{"compound": "monoclinic lanthanum disilicate (011) covered by cubic aluminum(110), fit 3", "method": "r2SCAN+rVV10", "remark": "this method failed a lab check: work of separation", "work per unit area to separate the interface into two free surfaces [J/m2]": 0.726}
{"compound": "4H-SZn", "system": "uniaxially strained by -1% along [11-20]", "method": "r2SCAN+rVV10", "calculated E_gap [eV]": 2.67, "measured": "unstrained SZn (4H, P63mc): band gap 3.85 eV"}
{"compound": "hexagonal C40 Si2Ti", "method": "DFT-HSE06", "calculated E_gap [eV]": 0.00, "measured": "Si2Ti (Fddd): band gap 0 eV (a metal, no gap)"}
{"compound": "tetragonal CsHgNaTe2", "space_group": "I-4m2", "system": "V_Hg×, 45-atom simulation cell, with respect to the elemental phases", "method": "DFT-r2SCAN", "formation energy [eV]": 1.96}
{"compound": "orthorhombic IrLa2Pd", "space_group": "Amm2", "method": "DFT-r2SCAN", "resistivity ρ at 300 K [uOhm cm]": 24.0}
{"compound": "monoclinic AlIr2O12Sr6", "space_group": "C2/m", "system": "300 K", "method": "DFT-r2SCAN", "size of cubic forces relative to harmonic forces in per cent for classical thermal motion": 15, "percentage contribution of four-phonon processes to the scattering of heat-carrying phonons": 9}
{"compound": "alpha-AlLiO2", "method": "r2SCANh", "calculated direct gap E_g^dir [eV]": 8.62, "density ρ [g/cm³]": 3.45, "energy above the convex hull of competing phases [meV per atom]": -85, "measured": "density 3.41 g/cm³ (α)"}
{"compound": "Ta2AlSn3", "space_group": "Fmm2", "method": "DFT-HSE06", "calculated E_gap [eV]": 0.00}
{"compound": "orthorhombic AgScSi", "space_group": "Pnma", "method": "DFT-r2SCAN", "imaginary part of the interband dielectric function at 0.5 eV": 17, "imaginary part of the interband dielectric function at 0.75 eV": 18, "imaginary part of the interband dielectric function at 1 eV": 23, "imaginary part of the interband dielectric function at 1.25 eV": 27, "imaginary part of the interband dielectric function at 1.5 eV": 30, "imaginary part of the interband dielectric function at 2 eV": 27}
{"compound": "Co3Cu3Sn2", "space_group": "Pmmm", "method": "PBEsol+DMFT", "largest screened d-shell local moment in the paramagnetic phase [μB]": 0.792, "largest equal-time local magnetic moment of any d shell [μB]": 1.518, "effective mass enhancement": 2.132}
{"compound": "tetragonal TaTi5Zn4", "space_group": "P4/mmm", "method": "DFT-r2SCAN", "Fermi-level DOS projected onto Ti 3d orbitals (per eV per Ti atom)": 0.78, "Fermi-level DOS projected onto Ta 5d orbitals (per eV per Ta atom)": 0.60, "Fermi-level DOS projected onto Zn 3d orbitals (per eV per Zn atom)": 0.008}
{"compound": "tetragonal DyFe2Ge2", "space_group": "I4/mmm", "method": "DFT-r2SCAN", "total magnetic moment without the 4f contribution [μB per formula unit]": 5.28, "magnetization excluding 4f moments [T]": 0.74, "spin polarization P at E_F (%, excl. 4f moments)": -4}
{"compound": "Li2AgPtF8", "space_group": "Cmmm", "method": "DFT-r2SCAN", "energy separation to the next valence band of the same spin [eV]": 0.22}
{"compound": "cubic Ga2Pd6Sr3", "space_group": "Im-3m", "method": "DFT-r2SCAN", "ΔE_f [eV per atom]": -0.70}
{"compound": "tetragonal MgPt6V", "space_group": "P4/mmm", "method": "DFT-r2SCAN", "⟨q_Bader⟩(Mg) [e]": 1.65, "⟨q_Bader⟩(V) [e]": 1.45, "⟨q_Bader⟩(Pt) [e]": -0.52}
{"compound": "crystalline TaAlN2/a-HfO2 gate stack, with 7 interfacial O atoms per nm²", "method": "DFT-r2SCAN", "remark": "a learned potential made the glass; this method failed its lab check", "effective work function (EWF) [eV]": 4.357}
{"compound": "hexagonal potassium antimonide (10-11) covered by orthorhombic CaAg(111)", "method": "r2SCAN+rVV10", "smallest cross-interface atomic separation [Å]": 2.98, "interface dipole [eV]": 1.77}
{"compound": "Cs3Sn2Br4Cl3", "space_group": "Immm", "method": "r2SCAN+rVV10", "Cs 5p orbital occupancy per atom": 6.0, "occupied Cs 5p band centre relative to the VBM [eV]": -9.05, "Sn 5s orbital occupancy per atom": 1.9, "occupied Sn 5s band centre relative to the VBM [eV]": -5.98, "Sn 5p orbital occupancy per atom": 1.5, "Br 4p orbital occupancy per atom": 5.6}
{"compound": "cubic Al2CRhTa3", "space_group": "Fd-3m", "method": "DFT-r2SCAN", "⟨q_Bader⟩(Ta) [e]": 1.06, "⟨q_Bader⟩(Rh) [e]": -3.57, "⟨q_Bader⟩(Al) [e]": 1.27, "⟨q_Bader⟩(C) [e]": -2.13}
{"compound": "monoclinic Am2CoFeO6", "space_group": "P2_1/c", "method": "r2SCAN+U", "ΔE_f [eV per atom]": -2.42}
{"compound": "orthorhombic CdK2O2", "space_group": "Pbcn", "method": "DFT-HSE06", "ε_inf": 3.12, "refractive index": 1.77, "double refraction": 0.180, "reflectance in the transparent region below the gap": 0.077, "electronic polarizability volume [Å³ per formula unit]": 9.43}
{"compound": "monoclinic Mg3O4Zn", "space_group": "C2/m", "system": "(100) biaxial strain, ε = -1.5%", "method": "DFT-r2SCAN", "mean atomic volume [Å³/atom]": 9.1}
{"compound": "trigonal Ga3Mn2(10-12)", "space_group": "P-3m1", "method": "DFT-r2SCAN", "surface energy σ [J/m2]": 1.25}
{"compound": "orthorhombic BaSnSr", "space_group": "Pnma", "method": "DFT-r2SCAN", "averaged Ba self-IFC [N/m]": 55, "averaged Sr self-IFC [N/m]": 36, "averaged Sn self-IFC [N/m]": 55}
{"compound": "triclinic CuMn2O24P6Ti3", "space_group": "P1", "method": "r2SCAN+U", "ΔE_hull [meV per atom]": 28, "density ρ [g/cm³]": 3.32}
{"compound": "tetragonal BaHf2O6Sr(101)", "space_group": "I-42m", "system": "outermost layer half a plane of BaO, subsurface O", "method": "DFT-r2SCAN", "surface energy σ [J/m2]": 1.66}
{"compound": "orthorhombic Bi2GeO5", "space_group": "Cmc2_1", "system": "H_i, in the growth limit that most favours this defect", "method": "r2SCAN with HSE06 band edges", "formation energy with the Fermi level at midgap [eV]": 0.34}
{"compound": "monoclinic K3O6PaSr2", "space_group": "C2/m", "method": "DFT-r2SCAN", "calculated E_gap [eV]": 3.93}
{"compound": "Cu2CdSiTe2S2", "space_group": "C2", "method": "DFT-r2SCAN", "averaged Cu self-IFC [N/m]": 57, "averaged Cd self-IFC [N/m]": 79, "averaged Si self-IFC [N/m]": 215, "averaged Te self-IFC [N/m]": 132, "averaged S self-IFC [N/m]": 146}
{"compound": "orthorhombic Mo2Nb7(121)", "space_group": "Immm", "method": "DFT-r2SCAN", "surface energy σ [J/m2]": 2.61}
{"compound": "PtN2Se2", "space_group": "C2/m", "method": "r2SCAN+rVV10", "rigidity modulus [GPa]": 13.2, "E [GPa]": 33.0, "Poisson's ratio σ": 0.25, "density ρ [g/cm³]": 5.76, "K [GPa]": 12.9, "elastic anisotropy index Aᵁ": 8.5}
{"compound": "orthorhombic InLa3Y", "space_group": "Cmcm", "method": "DFT-r2SCAN", "La 5d orbital occupancy per atom": 2.4, "La 5d-band center vs. E_F (occupied states) [eV]": -1.01, "La 4f orbital occupancy per atom": 0.1, "La 4f-band center vs. E_F (occupied states) [eV]": -0.64, "Y 4d orbital occupancy per atom": 1.8, "Y 4d-band center vs. E_F (occupied states) [eV]": -1.04}